DFT results

crystal; symmetry; theory; result; observed
Ga4AuCu3Y2; No. 115; r2SCAN; "elastic stiffness constant C11 156 GPa; elastic stiffness constant C12 55.9 GPa; elastic stiffness constant C13 97.6 GPa; elastic stiffness constant C33 143 GPa; elastic stiffness constant C44 50.1 GPa; elastic stiffness constant C66 37.7 GPa"; -
zinc blende silicon carbide; -; r2SCAN; "elastic stiffness constant C11 413 GPa; elastic stiffness constant C12 134 GPa; elastic stiffness constant C44 261 GPa"; C11 = 390 GPa (cubic), C12 = 142 GPa (zinc blende (3C, beta), quoted earlier experiment), C44 = 256 GPa (zinc blende (3C, beta), quoted earlier experiment)
MnMg4N4; No. 2; r2SCAN; "elastic stiffness constant C24 16.8 GPa; elastic stiffness constant C25 -4.6 GPa; elastic stiffness constant C26 -2.5 GPa; elastic stiffness constant C34 -20.3 GPa; elastic stiffness constant C35 -13.8 GPa; elastic stiffness constant C36 24.5 GPa"; -
BiCuSr; No. 194; r2SCAN+rVV10; "elastic stiffness constant C11 118 GPa; elastic stiffness constant C12 37.8 GPa; elastic stiffness constant C13 22.5 GPa; elastic stiffness constant C33 63.5 GPa; elastic stiffness constant C44 29.9 GPa"; -